CsCaSbCl6 (P312), +1% biaxial strain in the (0001) plane; LDA (remark: doubtful: it relaxed to a cell whose proportions differ from the given one's by over 8%); strain energy E_s 0.789 meV atom⁻¹; average in-plane stress (tensile positive) 0.392 GPa
Al5 Bi2 P1 Sb2 (R3m), +1.6% biaxial strain in the (0001) plane, other dimensions held; PBEsol (remark: without LO-TO splitting); maximum zone-center phonon frequency (no LO-TO splitting) 399 cm⁻¹
N3 V1 Zn2 (Cmc2₁); r²SCAN + SOC; valence-band spin-splitting energy 14 meV; energy separation of the spin-split conduction bands 0.00 meV
P1 S3 Sn1 (R3̄), -3% uniaxial strain along [11-20]; GW (G₀W₀@PBE) (remark: doubtful: the cells may differ in a second way, such as a distortion that only some of them made, so their differences needn't come from the stated change); calculated lowest direct bandgap 2.381 eV
Sc5Mg2Rh2Cu (P4/mbm); r2SCAN; cell volume per atom 20 Å3/atom
h-BN (P6₃/mmc); r²SCAN+rVV10; calculated minimum vertical gap between the valence and conduction bands 5.18 eV; vs expt.: BN (hexagonal (h-BN), P63/mmc): smallest direct gap 6.45 eV (film, doped, 300 K, photocurrent excitation spectroscopy)
F5 In4 Li1 (I4/m); r²SCAN+rVV10; calculated bandgap 0.7 eV
Al4 Ni3 Pt1 (P4/mmm); r2SCAN; ΔE_f -0.7 eV/atom
OsOCl2 (Immm), sheet, 3 layers; r2SCAN (remark: doubtful); electron work function 5.2 eV
PtRuNi2Si2 (P4mm); HSE06; frequency of the lowest Γ-point optical mode (negative values denote imaginary frequencies) 111.5 cm⁻¹
F1 Hg1 K1 (P4/nmm); r²SCAN+rVV10; electron mass m* in the basal (ab) plane 0.26 mₑ; electron m* (∥ c) 2.4 mₑ
Sr2Zn5Sn (Cmcm); r2SCAN; real part of the dielectric function at 633 nm -1.4; imaginary part of the dielectric function at 633 nm 20
Ac1 Bi2 Na3 S6 (C2/m); r²SCAN+rVV10; electron m* (∥ b) 0.58 mₑ; electron m* (∥ a) 0.60 mₑ; out-of-plane (⊥ ab) electron effective mass m* 11 mₑ
AgCu2MnSe4 (I-42m); r2SCAN; shortest Cu–Se distance 2.38 Å; shortest Mn–Se distance 2.40 Å; shortest Ag–Se distance 2.61 Å
Li2 O5 Si2 (Ccc2); r2SCAN; root-mean-square displacement of Li along one axis at 298 K 0.106 Å; root-mean-square displacement of Si along one axis at 298 K 0.069 Å; root-mean-square displacement of O along one axis at 298 K 0.094 Å
LaY2Ga (P4/mmm); r2SCAN; bulk modulus K 45 GPa
N1 Si1 Y3 (Pm3̄m); PET-OMat-S (machine-learned potential) (remark: without LO-TO splitting); maximum zone-center phonon frequency (no LO-TO splitting) 456 cm⁻¹
Mn4 Mo1 Ta5 (P4/mmm); r2SCAN; average imaginary part of the interband relative permittivity (800–2500 nm) 23
Fe1 Ir2 Ru1 (I4/mmm); r2SCAN; N(E_F) with SOC 0.89 per eV per atom; atomisation energy per atom including spin-orbit effects 5.93 eV/atom
Ba1 Cu3 O12 Ti4 (Im3̄); r2SCAN; bulk modulus K 220 GPa
Fm-3m Pt(100) on P4mm BaTiO3(100); r²SCAN+rVV10 with HSE06 band edges (remark: this method failed a lab check: a barrier's change between two metals on one substrate); Schottky barrier height for electrons 0.43 eV; Schottky barrier height for holes 2.85 eV
Cl5 Li1 Sc1 Tl1 (C2/c); r²SCAN+rVV10; 6s orbital population per Tl atom (occupied states) 2.0; band center ε_6s − E_VBM of occupied Tl states -2.76 eV; 6p orbital population per Tl atom (occupied states) 0.7; 3d orbital population per Sc atom (occupied states) 1.5; 3p orbital population per Cl atom (occupied states) 5.5; band center ε_3p − E_VBM of occupied Cl states -2.02 eV
Al1 Ca2 Pt1 (R3m); r²SCAN+rVV10; unscreened free-carrier plasma energy ħω_p 4.37 eV; unscreened plasma energy (minimum over polarisation directions) 4.10 eV; first (lowest) plasmon energy 9.48 eV; quasi-static Q_LSPR (−ε_1/ε_2) at 633 nm 0.90; fraction of incident sunlight absorbed by an opaque specimen 32 %; T_vis of a 10 nm film 51 %
N2 O6 Sr1 (Pa3̄); r²SCAN shifted to the HSE06 gap; E_onset (direct absorption, α = 10/μm) 6.03 eV; direct-transition absorption coefficient α(589 nm) 0.00 per μm; ideal PCE at 0.5 μm absorber thickness (direct transitions only) 0.0 %